Compound & Space group & System & observed & Functional & Remark & Result \\
\hline
CoRuMgGe(110) surface & No. 216 & 10.4 Å thick & - & r2SCAN+rVV10 & - & density of states within about 0.2 eV of the Fermi energy 0.722 states/eV per atom \\
VIr4Fe3 & I4/mmm & - & - & DFT (PBEsol) & not the ground state; doubtful: it relaxed to a cell whose proportions differ from the given one's by over 8% & elastic modulus C13 194.8 GPa; elastic modulus C33 427.7 GPa; elastic modulus C44 208.4 GPa; maximum local spin moment 2.142 μB; VRH Poisson's ratio 0.236; polycrystalline longitudinal elastic wave velocity vl 5.479 km/s \\
Zn3AuSr(112) surface & No. 107 & terminated by Au over SrZn2 & - & r2SCAN meta-GGA & - & WF 3.42 eV \\
A-type La2O3 & - & Si-H pair (Si_La–H_i) & - & HSE06 hybrid DFT & - & defect magnetic moment μ in the q = +2 state 0 μB; defect magnetic moment μ in the q = 0 state 0 μB; defect magnetic moment μ in the q = -2 state 0 μB \\
Sn2Pd3Ge & No. 11 & - & - & r2SCAN meta-GGA & - & plasma energy 4.74 eV; root mean square (RMS) electron velocity on the Fermi surface 7.19 ×10⁵ m/s; bulk resistivity × electron mean free path 16.4 ×10⁻¹⁶ Ω m²; lowest free-carrier plasma energy 3.28 eV; plasma frequency along the direction where it is highest 5.76 eV; ρ × λ (best axis) 11.4 ×10⁻¹⁶ Ω m² \\
Pd2ScMg2(11-20) surface & No. 164 & 9.0 Å thick & - & HSE06 hybrid DFT & - & WF 3.69 eV \\
Re2Sc5C7 & No. 65 & - & - & r2SCAN meta-GGA & - & interband ε2 at 3 eV 16; interband ε2 at 5 eV 7.4 \\
L12 Ni3Fe & No. 221 & neutral Fe-site vacancy (V_Fe), iron chemical potential at its upper limit & - & r2SCAN meta-GGA & - & formation energy E_f 1.84 eV \\
BaO3 & No. 41 & - & - & r2SCAN meta-GGA & - & εs 10.3 \\
PtSTe on Mo0.5W0.5Se2 & - & - & - & r2SCAN+rVV10 with HSE06 band edges & this method failed a lab check: barrier for holes & valence band step from PtSTe to Mo0.5W0.5Se2 -0.406 eV \\
PaLaNa2Se4 & No. 10 & - & - & HSE06 hybrid DFT & - & computed energy band gap 0.00 eV \\
B1 MgSe & - & interstitial Mg (Mg_i), Δμ at the growth limit of lowest defect ΔHf & - & r2SCAN with HSE06 band edges & further charges may be stable & formation energy in the +2 charge state with the Fermi level at the valence band maximum -1.43 eV; formation energy in the +1 charge state with the Fermi level at the valence band maximum 1.17 eV; formation energy in the 0 charge state with the Fermi level at the valence band maximum 3.81 eV \\
Mo3W4Nb4 & No. 12 & - & - & r2SCAN meta-GGA & - & single-crystal elastic constant C46 -26.2 GPa \\
VNi2Te3 & No. 11 & - & - & r2SCAN+rVV10 & - & density 6.95 g/cm³; formation energy with respect to competing phases 1 meV/atom; cohesive energy per atom 4.06 eV per atom; total DOS at the Fermi energy 0.41 per eV per atom \\
Mo3Nb2Se10 & No. 8 & -3.6% (001) biaxial strain & - & GFN1-xTB (tight binding) & doubtful: it relaxed to a cell whose proportions differ from the given one's by over 8% & density of states within about 0.4 eV of the Fermi energy 0.592 states/eV per atom; ΔE vs. the undeformed cell 22.24 meV/atom; mean in-plane normal stress in the tension-positive convention -6.052 GPa \\
spinel Mg2GeO4 & - & - & - & r2SCAN meta-GGA & - & hole polaron binding energy (Fröhlich model) 334 meV; Fröhlich binding energy for electrons 124 meV \\
ZnMgO2 & No. 141 & - & - & r2SCAN meta-GGA & - & lattice thermal conductivity along the a axis at 300 K from the Boltzmann transport equation with r2SCAN 14.98 W/mK; lattice contribution to the thermal conductivity along b at 300 K (Boltzmann transport, r2SCAN meta-GGA) 14.98 W/mK; c-axis lattice thermal conductivity at 300 K from the Boltzmann transport equation with r2SCAN 14.20 W/mK; mean free path above which phonons carry half of the heat at 300 K (Boltzmann transport, r²SCAN) 313.3 nm; mean κ_lat at 300 K with no phonon–isotope scattering (r2SCAN phonon BTE) 14.90 W/mK; 4ph scattering rate Γ_4ph normalised by the total rate for heat-carrying modes at 300 K (BTE with r2SCAN force constants) 10.3 % \\
Ga5AuSc6 & No. 65 & - & - & r2SCAN meta-GGA & - & K0 89 GPa \\
BaAl2O4 & Ama2 & - & - & r2SCAN meta-GGA & - & isochoric specific heat capacity (298 K) 0.483 J g⁻¹ K⁻¹ \\
NiPt2 & C2/m & - & - & r2SCAN with spin–orbit coupling & - & magnetocrystalline anisotropy energy per unit volume 3.46 MJ/m³; magneto-crystalline anisotropy energy E_MCA 0.91 meV per magnetic atom \\
FeCu4Ge2S7 & No. 5 & T = 300 K & - & r2SCAN meta-GGA & - & frequency at 50% cumulative lattice thermal conductivity for 100 nm grains 50 cm⁻¹; frequency at 90% cumulative lattice thermal conductivity for 100 nm grains 85 cm⁻¹ \\
PtTe2 & No. 139 & - & PtTe2 (P-3m1): volume 24.43 Å³/atom (diffraction) & SCAN+rVV10 & - & cell volume per atom 26.1 Å³ per atom \\
VHoO3 & No. 62 & - & - & r2SCAN+U & - & density 7.91 g/cm³; formation energy with respect to competing phases -44 meV/atom \\
PtPd4Zr2 & No. 12 & - & - & r2SCAN meta-GGA & metallic, and in good metals electrons carry most of the heat & ratio of bulk modulus to shear modulus 2.74; speed of sound (longitudinal) 4.82 km/s; transverse sound velocity 2.39 km/s; average speed of sound 2.68 km/s; Debye characteristic temperature 313 K; κ_min 0.82 W/mK \\